Calculated properties

We ran HSE06 on β-TaNO (pressurized to 15 GPa) and found that its volume per atom is 10 Å^3/atom. Experimentally, TaNO (P21/c) at ambient pressure has a volume of 10.66 Å³/atom (diffraction).

When InSbO3 (Pnma) is calculated with r2SCAN+rVV10, the heat of formation is -1.6 eV atom⁻¹.